Calculated properties

At the r²SCAN level, Sc2Nb3Si4 [Pnma] shows a C11 of 312 GPa, a C12 of 71.1 GPa, a C13 of 80.6 GPa, a C22 of 304 GPa, a C23 of 95.5 GPa and a C33 of 284 GPa.

According to r²SCAN, Cr3Si-type V3Pt has an avg. Bader charge (V) of 0.77 e and an avg. Bader charge (Pt) of -2.31 e.

At the r²SCAN level, LaZnSi2 [P21/m] shows a lattice parameter a of 4.443 Å, a unit cell dimension b of 4.282 Å, a unit cell dimension c of 8.694 Å, a calculated density of 5.407 g/cm³, an average distance from each atom to its closest neighbor of 2.620 Å and a β angle of the conventional unit cell of 104.8 degrees.

According to r²SCAN, Pb6S2TeSe3 [Amm2] has a heat of formation of -0.63 eV/atom.

According to r2SCAN+rVV10 with HSE06 band edges, the point defect As_Se in As2Se3 [P-1] (Wyckoff site 2i, x = 0.23, y = 0.38, z = 0.24) has a number of unpaired electrons in the +1 charge state of 0.00, a number of unpaired electrons in the 0 charge state of 1 and a number of unpaired electrons in the -1 charge state of 0.00.

At the r²SCAN level, Cu5Zn5Ga2 [R-3m] shows a CIE L* of 82, a colour parameter a* of 0.00, a CIELAB b* (+ yellow, − blue) of -2 and a chroma (C*ab) of 2.

At the r²SCAN level, AgCu2F5 [Cmcm] shows a logarithmic volume derivative of the magnetic moment of 0.14 and a hydrostatic bulk modulus of 39.1 GPa.

At the the RPA on the volume (on r2SCAN's orbitals) level, Mo2TeS3 [P3m1] shows a volume in the random-phase approximation of 19.46 Å³ per atom.

In the lab, Ag (Fm-3m) shows a plasma energy of 9.01 eV (Drude fit by eye to infrared optical constants). According to r²SCAN, hcp Ag has a Drude plasma frequency of 9.31 eV, a vF,rms of 14.7 ×10⁵ m/s, a figure of merit ρ0λ of 8.42 ×10⁻¹⁶ Ω m², an ωp,min of 9.26 eV, a maximum Drude plasma frequency of 9.39 eV and a ρλ along the most favorable axis of 8.28 ×10⁻¹⁶ Ω m².

At the r²SCAN level, double perovskite LiNd2IrO6 shows a phonon free energy Fph(50 K) of 61 meV/atom, a phonon free energy Fph(100 K) of 59 meV/atom, a phonon free energy Fph(200 K) of 49 meV/atom, a phonon free energy Fph(298 K) of 31 meV/atom, a phonon free energy Fph(600 K) of -61 meV/atom and a phonon free energy Fph(1000 K) of -239 meV/atom.

At the r²SCAN level, BaIn6Sn [P4/mmm] shows a heat of formation of -0.30 eV/atom.

At the r2SCAN+U level, Mn2FeWO6 [P1] shows a calculated min. direct gap of 1.51 eV.

At the r2SCAN+rVV10 level, HgGa2SnAs4 [I-4] shows a bulk modulus B of 66 GPa.

At the GGA-PBEsol level, La2ZnAl3 [R-3m] shows a frequency of the lowest Γ-point optical mode (negative values denote imaginary frequencies) of 98.88 1/cm.

At the r²SCAN level, corundum-type Mg4Ta2O9 shows a maximum directional lattice thermal conductivity at 300 K from the Boltzmann transport equation with r2SCAN of 8.20 W/mK.

At the r2SCAN+rVV10 shifted to the HSE06 gap level, Ba2SrAl2P4 [C2/m] shows a static index of refraction (electronic only) of 2.86, a high-frequency dielectric constant of 8.18, a refractive index at 589 nm of 3.24, a double refraction at long wavelengths of 0.100, an optical birefringence at 589 nm of 0.302 and a direct optical absorption onset E_onset at 1 μm⁻¹ of 1.29 eV.

At the r2SCAN+U level, BaFeSi4O10 [P4/nmm] shows a 5p orbital population per Ba atom (occupied states) of 6.0, a mean energy of the filled barium 5p states measured from the valence band edge of -12.07 eV, a 3d orbital population per Fe atom (occupied states) of 6.1, a mean energy of the filled iron 3d states measured from the valence band edge of -3.21 eV, a 3p orbital population per Si atom (occupied states) of 0.9 and a mean energy of the filled silicon 3p states measured from the valence band edge of -6.49 eV.

According to r2SCAN+U, LiCe3(PO4)4 [P1] has a μ0M of 0.039 T.

According to r²SCAN, Sc2Ni2Zn3 [C2/m] has a shear modulus G of 46.5 GPa, a Young modulus of 122 GPa, a Poisson's coefficient ν of 0.32, a calculated density of 6.33 g/cm³, a hydrostatic bulk modulus of 110 GPa and an elastic anisotropy index Aᵁ of 0.72.

At the r2SCAN+rVV10 with HSE06 band edges level, a VSe2 contact to single-layer MoTe2 (remark: this method failed a lab check: a barrier's change between two contacts, against spectra) shows an electron Schottky barrier of 1.19 eV and a hole Schottky barrier of 0.189 eV.

According to HSE, Li3Fe3CrO8 [C2/m] has a maximum absolute local magnetic moment on Fe (atomic-sphere integration) of 4.03 μ_B, a maximum absolute local magnetic moment on Cr (atomic-sphere integration) of 1.72 μ_B and a maximum absolute local magnetic moment on O (atomic-sphere integration) of 0.21 μ_B.

At the GGA-PBEsol level, Ag2PdAuSn2 [P4/nmm] shows a bulk modulus B of 110 GPa.

According to r2SCAN+rVV10 and r2SCAN, Y2Cl3 [C2/m] has a conduction-band Fröhlich electron–phonon coupling constant of 1.48, an Eb (electron polaron) of 40 meV, a polaron mass for electrons of 1.9 m0 and an effective LO phonon energy ħω_LO of 26 meV.

At the r²SCAN level, Ag2TaSbO6 [Fm-3m] shows an average Bader volume of Ag of 17.0 Å^3, an average Bader volume of Ta of 8.7 Å^3, an average Bader volume of Sb of 8.3 Å^3 and an average Bader volume of O of 11.9 Å^3.

According to r²SCAN, TiTaPdCu [P4mm] has a density of electronic states at εF of 0.54 per eV per atom.

At the r2SCAN+rVV10 level, Cs2KBP2 [C2/m] shows a phonon free energy Fph(50 K) of 35 meV/atom, a phonon free energy Fph(100 K) of 27 meV/atom, a phonon free energy Fph(200 K) of -1 meV/atom, a phonon free energy Fph(298 K) of -39 meV/atom, a phonon free energy Fph(600 K) of -197 meV/atom and a phonon free energy Fph(1000 K) of -465 meV/atom.

At the r²SCAN level, Co3Ni6Pt [P21/m] shows a net magnetic moment μ of 1.08 μB/atom.

At the r²SCAN level, YNi3Cu9 [C2/m] shows a real part of the relative permittivity at 633 nm of -7.2 and an optical dielectric constant (imaginary part, 633 nm) of 20.

At the r²SCAN level, La2YAu3 [Cmmm] shows a Drude plasma frequency of 4.44 eV, a vF,rms of 5.20 ×10⁵ m/s, a figure of merit ρ0λ of 13.8 ×10⁻¹⁶ Ω m², an ωp,min of 3.89 eV, a maximum Drude plasma frequency of 4.93 eV and a ρλ along the most favorable axis of 11.9 ×10⁻¹⁶ Ω m².

At the r2SCAN+U+rVV10 level, CsTl2MnCl5 [I4/mcm] shows a Mn-projected spin moment magnitude from a calculation with spin-orbit coupling of 4.30 μ_B.

At the r²SCAN level, La4PdAu3 [Pmm2] shows a σ_abs/V for a small spherical nanoparticle in water at λ = 400–700 nm of 27 μm²/μm³ and a σ_abs/V for a small spherical nanoparticle in water at λ = 700–1350 nm of 6.3 μm²/μm³.

At the r²SCAN level, CoNi2Ir [P2/m] shows a reflectivity at 450 nm of 67 %, a reflectivity at 550 nm of 66 %, a reflectivity at 633 nm of 69 % and a reflectivity at 650 nm of 69 %.